Calculated properties

- cristobalite-type boron phosphate (I-4), +1% biaxial strain in the (110) plane: DFT-PBEsol volume 10.8 Å³/atom [measured: unstrained BPO4 (I-4): volume = 10.38 Å³/atom (diffraction)]
- rubidium sodium telluride RbNaTe (P4/nmm): r²SCAN+rVV10 volume 36.6 Å³/atom
- NbTa2C3 (I4/mmm): DFT-PBEsol volume 11.0 Å³/atom
- ordered In0.5Al0.5P0.5As0.5 (P3m1), +0.75% biaxial strain in the (0001) plane: AM05 volume 24.5 Å³/atom
- intermetallic Dy5Pd2Pt (Cmcm): DFT-r2SCAN volume 23.8 Å³/atom
- intermetallic TiNbMoRu (F-43m): DFT-PBEsol volume 15.2 Å³/atom
- cobalt metavanadate (CoV2O6) (C2/m): DFT-PBE volume 13.3 Å³/atom [measured: CoV2O6 (C2): volume = 11.12 Å³/atom (diffraction)]
- wurtzite ZnO (P63mc), -0.5% biaxial strain in the (0001) plane: Tersoff (force field) volume 11.7 Å³/atom [measured: unstrained ZnO (P63mc): volume = 11.90 Å³/atom (293 K, diffraction)]
- CoB (Pnma): DFT-PBE volume 8.1 Å³/atom [measured: volume = 7.86 Å³/atom (diffraction)]
- copper(I) aluminate (CuAlO2) (R-3m): AM05 volume 9.3 Å³/atom [measured: volume = 10.04 Å³/atom (diffraction)]
- Pb3O2(CO3) (P21/m): r²SCAN+rVV10 volume 16.8 Å³/atom [measured: Pb3O2(CO3) (Pnma): volume = 16.12 Å³/atom (diffraction)]
- niobium nitride Nb2N3 (Pnma): DFT-PBEsol volume 9.8 Å³/atom
- intermetallic Li2AuBi (P63/mmc): DFT-r2SCAN volume 21.7 Å³/atom [measured: Li2AuBi (F-43m): volume = 18.38 Å³/atom (diffraction)]
- GaSi3P (Cc): DFT-r2SCAN volume 20.1 Å³/atom
- strontium cadmium rhenium oxide Sr4CdRe2O12 (P-1): DFT-r2SCAN volume 14.3 Å³/atom
- NaCoGeO4 (P-1), no spin: DFT-r2SCAN volume 10.9 Å³/atom